First-principles data

| Compound | Symmetry | System | Method | Result | experiment |
|---|---|---|---|---|---|
| triclinic C28H28N4O2S2 | No. 2 | - | r2SCAN+rVV10 | elastic stiffness C45 -3.6 GPa; elastic stiffness C46 0.1 GPa; elastic stiffness C56 -0.1 GPa | - |
| Ta in Ti | - | - | r2SCAN meta-GGA | SFE slope dγ_SF/dc -13.453 mJ/m² per at.%; SFE of the pure metal 349.498 mJ/m²; solute relaxation volume 1.030 Å3 | - |
| cubic In5Mg3Pd4 | No. 215 | - | GGA-PBEsol | density of states N(E) averaged over approximately E_F ± 0.4 eV 0.446 states/eV per atom; shear modulus (VRH average) 23.29 GPa; E_Hill 63.80 GPa; elastic modulus C11 115.3 GPa; elastic modulus C12 65.00 GPa; elastic modulus C44 22.13 GPa | - |
| triclinic PtAgLi2Cl8 | No. 2 | - | r2SCAN meta-GGA | magnitude of m_s(Ag) with SOC 0.27 μ_B | - |
| cubic RuFeTiSi | No. 216 | - | r2SCAN meta-GGA | ν of the strongest IR band 285 cm⁻¹; intensity of the strongest infrared line 5234 km/mol; total IR intensity 6232 km/mol; highest LO frequency of the IR-active modes 407 cm⁻¹ | - |
| Mg2Cd3Te5 | I-4m2 | (100) surface, 9.2 Å film | GGA-PBEsol | surface EA 3.74 eV | - |
| Sc4V2In3N3 | C2/c | - | r2SCAN meta-GGA | Sc 3d contribution to N(E_F) in states per eV per Sc atom 0.36; V 3d contribution to N(E_F) in states per eV per V atom 0.86; In 5s contribution to N(E_F) in states per eV per In atom 0.049; In 5p contribution to N(E_F) in states per eV per In atom 0.20; N 2p contribution to N(E_F) in states per eV per N atom 0.044 | - |
| CuAu-I-type PtMn | - | - | PET-OMat (a learned potential that was trained on PBE), at its own relaxed structure and not DFT's | volume per atom 15.0 Å³ per atom | volume = 14.66 Å³/atom (diffraction) |
| hexagonal CdBaOTe | No. 186 | - | HSE06 hybrid DFT | calculated band-gap energy 2.58 eV | - |
| KAgCrCl6 | C2 | - | r2SCAN+U+rVV10 shifted to the HSE06 gap | long-wavelength refractive index 1.97; ε_∞ 3.90; refractive index n (λ = 589 nm) 2.31; optical birefringence (λ → ∞) 0.347; optical anisotropy Δn (589 nm) 0.988; threshold energy for direct absorption of 1 per micrometer 1.56 eV | - |
| rhombohedral Co3SrSi7 | No. 167 | - | r2SCAN meta-GGA | reflectance (λ = 450 nm) 50 %; reflectance (λ = 550 nm) 50 %; reflectance (λ = 633 nm) 50 %; reflectance (λ = 650 nm) 50 % | - |
| MnFeNi4Ga2 | P4/mmm | - | GGA-PBEsol | E_f -0.26 eV/atom | - |
| monoclinic SnRbClF2 | No. 8 | - | r2SCAN+rVV10 | volume per atom 24.6 Å³ per atom | - |
| tetragonal Cd2GeSiAs4 | No. 82 | As vacancy, at the defect's most favorable μ limit | r2SCAN+rVV10 with HSE06 band edges | defect formation energy ΔH_D,q (q = -3, E_F = E_V) 5.04 eV | - |
| orthorhombic AgRu5Sc6 | No. 71 | - | r2SCAN meta-GGA | σ_abs/V for a small spherical nanoparticle in water at λ = 400–700 nm 15 μm²/μm³; σ_abs/V for a small spherical nanoparticle in water at λ = 700–1350 nm 7.4 μm²/μm³ | - |
| hexagonal Mo3TlSe3 | No. 176 | - | r2SCAN meta-GGA | average atomic basin volume of thallium from Bader analysis 30.2 Å3; average atomic basin volume of molybdenum from Bader analysis 14.6 Å3; average atomic basin volume of selenium from Bader analysis 29.6 Å3 | - |
| Ni5GeO4(BO3)2 | Pmc21 | - | r2SCAN+U shifted to the HSE06 gap | calculated optical absorption onset relative to E_g 1.26 eV; threshold energy for direct absorption of 10 per micrometer 4.06 eV; coefficient of direct absorption for 589 nm light 0.30 per μm; ideal solar cell efficiency η (thickness L = 0.5 μm, direct absorption) 8.3 % | - |
| monoclinic CuDy2B8O16 | No. 14 | T = 600 K | r2SCAN meta-GGA | 50% quantile of the κ_L-weighted phonon frequency distribution 83 cm⁻¹; 90% quantile of the κ_L-weighted phonon frequency distribution 724 cm⁻¹ | - |
| tetragonal GaRh9Nb2 | No. 123 | - | r2SCAN meta-GGA | plasma energy 4.86 eV; rms Fermi velocity ⟨v_F²⟩^(1/2) 4.58 ×10⁵ m/s; ρλ 10.0 ×10⁻¹⁶ Ω m²; plasma frequency along the direction where it is lowest 4.09 eV; highest plasma frequency ω_p in any direction 5.20 eV; resistivity scaling figure of merit ρλ for the best axis 8.92 ×10⁻¹⁶ Ω m² | - |
| Cu4CdZnSn2S8 | P-42m | holes | HSE06 + SOC | Seebeck coefficient at 600 K and a carrier concentration of 1e+18 cm⁻³ 680 uV/K; Seebeck coefficient at 600 K and a carrier concentration of 1e+19 cm⁻³ 481 uV/K; Seebeck coefficient at 600 K and a carrier concentration of 1e+20 cm⁻³ 285 uV/K; Seebeck coefficient at 600 K and a carrier concentration of 1e+21 cm⁻³ 109 uV/K | - |
| orthorhombic In3LaCa2 | No. 65 | - | r2SCAN meta-GGA | resistivity–mean free path product along the worst axis 26.7 ×10⁻¹⁶ Ω m² | - |
| tetragonal Ba4SiSb4 | No. 137 | - | r2SCAN+rVV10 | energy above the hull (EAH) 33 meV atom⁻¹; cohesive energy of the solid 3.82 eV/atom; crystal density 5.04 g cm⁻³; formation enthalpy with spin-orbit coupling -1.057 eV/atom | - |
| rhombohedral PdCs6Sb2 | No. 166 | - | r2SCAN+rVV10 | volume per atom 44.2 Å³ per atom | - |
| orthorhombic MnMg2Se3 | No. 44 | - | r2SCAN+rVV10 | E_f -1.26 eV/atom | - |